Compound	Symmetry	Case	Functional	Remark	Result	lab value
NbRh5	-	(100) surface slab, about 8 Å thick	LDA	-	density of states within about 0.2 eV of the Fermi level 1.359 states/eV per atom	-
hexagonal Mg4PtPdGe2	P-6m2	-	PET-MAD-S 1.6 (machine-learned potential)	-	shear modulus (Hill average) 41.90 GPa; Young's modulus (Hill average) 106.2 GPa; elastic constant C11 152.9 GPa; elastic constant C12 74.97 GPa; elastic constant C13 32.32 GPa; elastic constant C33 119.0 GPa	-
orthorhombic HgP2	Pna21	-	HSE06	-	calculated band gap 1.9 eV	-
α-Bi2O2(SeO3)	-	-	r2SCAN+rVV10	-	volume 16 Å³/atom	volume = 15.91 Å³/atom (293 K, diffraction)
orthorhombic Y4TiSi2O9F6	Cmcm	-	r²SCAN	-	highest polar longitudinal frequency 1001 cm-1	-
triclinic La2As4O9	P-1	O vacancy (VO), site 2i at 0.15 0.6 0.64, in the growth that favours it most	r2SCAN with HSE06 band edges	further charges may be stable	formation energy with Fermi level in mid gap 1.79 eV	-
rhombohedral BaSrPb6	R-3m	-	r²SCAN	-	density 9.18 g/cm³; energy above competing phases 19 meV/atom; cohesive energy 3.05 eV/atom; states at Fermi level 0.47 per eV per atom	-
CaMgGa3	I-4m2	-	r²SCAN	-	bulk modulus 56 GPa	-